Calculated properties

| formula | symmetry | system | theory | remark | result | observed |
|---|---|---|---|---|---|---|
| tetragonal BaCe2MnS5 | I4/mcm | - | DFT (r2SCAN) | - | zz component of the Ba electric-field-gradient tensor in its principal axis system -3.15 ×10²¹ V/m²; Ba-site field-gradient asymmetry parameter 0.09; magnitude of the Ba quadrupole coupling constant 18.0 MHz; highest NQR transition frequency for Ba 8.99 MHz; zz component of the Mn electric-field-gradient tensor in its principal axis system -3.58 ×10²¹ V/m²; Mn-site field-gradient asymmetry parameter 0.04 | - |
| tetragonal LaPd2Al2 | P4/nmm | Ag-on-Pd substitution (AgPd) (4-fold site), 1 out of 16 | DFT (r2SCAN) | - | unit-cell parameter a 4.431 Å; unit cell dimension c 10.10 Å; ⟨d⟩ from the doped site to its 4 NNs 2.601 Å; relative change in mean atomic volume 0.498 % | - |
| perovskite TbRhO3 (021) | - | - | r²SCAN+U | - | surface formation energy 2.00 J/m^2 | - |
| orthorhombic La3AsS6 | Cmc2_1 | - | r²SCAN+rVV10 | - | energy separation between the two highest valence bands 0.19 eV | - |
| In2HfS3 | P21/m | holes | HSE06+SOC | - | Seebeck coefficient at 900 K and a carrier concentration of 1e+18 cm⁻³ -30 μV K⁻¹; Seebeck coefficient at 900 K and a carrier concentration of 1e+19 cm⁻³ -6 μV K⁻¹; Seebeck coefficient at 900 K and a carrier concentration of 1e+20 cm⁻³ 116 μV K⁻¹ | - |
| film of ferroelectric orthorhombic ZrO2(100) on rhombohedral Ga2O3(01-12) | - | - | r²SCAN+rVV10 | - | work of separation per unit area 2.44 J/m^2; closest atomic contact across the interface 1.92 Å; interfacial dipole shift -0.0298 eV | - |
| Ge4SSe3 | Pmmm | - | DFT (PBEsol) | - | calculated E_gap 0.00 eV | GeS0.25Se0.75 (alloy, Pnma): band gap 1.27 eV (nanostructure, diffuse reflectance) |
| ZrSnF6 | Fm-3m | - | HSEsol | - | V/N 21.1 Å³ per atom | ZrSnF6 (P2/c): volume 13.83 Å³/atom (295 K, diffraction) |
| wurtzite-stannite Cu2MgSiSe4 | - | N-on-Se substitution (NSe), site at 0 0.7 0.34, multiplicity 2, Wyckoff letter a | DD-RSH-CAM | further charges may be stable | zero-phonon energy for electron capture at a centre of charge 0 1.68 eV; relaxation energy E_rel (electron capture, initial charge 0) 0.26 eV; average vibrational quantum for electron capture by a centre of charge 0 60 meV; classical energy barrier to non-radiative electron capture by the defect in charge state 0 1.94 eV; luminescence peak if a centre of charge 0 captures an electron radiatively 1.42 eV; free-to-bound emission linewidth at room temperature (electron capture in charge state 0) 0.32 eV | - |
| P63/mcm Ti5Si3(10-10) on R-3c AlF3(01-12) | - | - | r²SCAN+rVV10 with HSE06 band edges | this method failed a lab check: a barrier's change between two metals on one substrate | n-type Schottky barrier height 3.25 eV; p-type Schottky barrier height 7.49 eV | - |
| NbO2 | P21/c | - | DFT (r2SCAN) | - | longitudinal elastic wave velocity (vl) 7.65 km s⁻¹; transverse sound velocity 3.85 km s⁻¹; mean sound speed 4.31 km s⁻¹; θD 565 K; minimum lattice thermal conductivity 1.7 W m⁻¹ K⁻¹ | NbO2 (I41/a): Debye temperature 591 K (single crystal, 295 K, from elastic constants, ultrasonic pulse transit times); NbO2 (tetragonal, I41/a): longitudinal speed of sound 7.877 km/s (298 K, Hill average from single-crystal constants, ultrasonic pulse), transverse speed of sound 4.069 km/s (298 K, Hill average from single-crystal constants, ultrasonic pulse) |
| tetragonal TiAu4 (110) | I4/m | - | DFT (r2SCAN) | - | surface formation energy 1.31 J/m^2 | - |
| CaNiCuSi2 | I-4m2 | - | DFT (r2SCAN) | - | V/N 15.6 Å³ per atom | - |
| PtSe2 | P-3m1 | - | B3LYP | it relaxed far from the starting structure | unit-cell parameter a 3.757 Å; unit cell dimension c 9.894 Å | a = 3.72, c = 5.06 Å (CdI2 type (C6)) |
| Cs3In2F9 | P-3m1 | - | DFT (r2SCAN) | - | distance to the convex hull 48 meV atom⁻¹; cohesion energy 3.97 eV per atom; mass per unit volume 4.80 g/cm^3 | - |
| rhombohedral Pd2Te3 | R-3m | - | r²SCAN+rVV10, from the Fermi surface | - | average plasma frequency 4.46 eV | - |
| triclinic C7H6S5 | P-1 | - | r²SCAN+rVV10 | - | distance to the convex hull 206 meV atom⁻¹; cohesion energy 4.53 eV per atom; mass per unit volume 1.75 g/cm^3 | - |
| hexagonal SmZnSn (10-14) | P6_3/mmc | terminated by Zn over Sn, Sn, Zn and 4 Sm | DFT (r2SCAN) | - | shift of the outer Zn atoms toward the vacuum, relative to the slab midplane -0.53 Å | - |
| cubic Al4SbAs3 | P-43m | O-on-Sb substitution (OSb), in the growth environment that most promotes this defect | r²SCAN+rVV10 with HSE06 band edges | - | formation energy with the Fermi level at midgap 2.50 eV | - |
| β-TiBr3 | - | external pressure of 2 GPa | r²SCAN+rVV10 | doubtful: the k-mesh, or the interpolation on it, may be too coarse | net spin moment 0.04 μB per atom | - |
| NaGaTe2 | Cmc21 | - | DFT (r2SCAN) | - | V/N 32.3 Å³ per atom | - |
| monoclinic Ba3Gd2MoO9 | C2/c | - | DFT (r2SCAN) | - | Ba 5p electron count per atom (filled states) 5.9; band center ε_5p − E_VBM of occupied Ba states -10.82 eV; Gd 5d electron count per atom (filled states) 1.4; band center ε_5d − E_VBM of occupied Gd states -2.02 eV; Gd 4f electron count per atom (filled states) 7.1; band center ε_4f − E_VBM of occupied Gd states -1.60 eV | - |
| film of cubic TiNiSn(110) on cubic Li2Te(111) | - | - | r²SCAN+rVV10 | - | work of separation per unit area 0.80 J/m^2; closest atomic contact across the interface 2.42 Å; interfacial dipole shift 1.82 eV | - |
| K3Li2NbF9 | P-3m1 | - | DFT (r2SCAN) | - | Curie–Weiss temperature -0.54 K | - |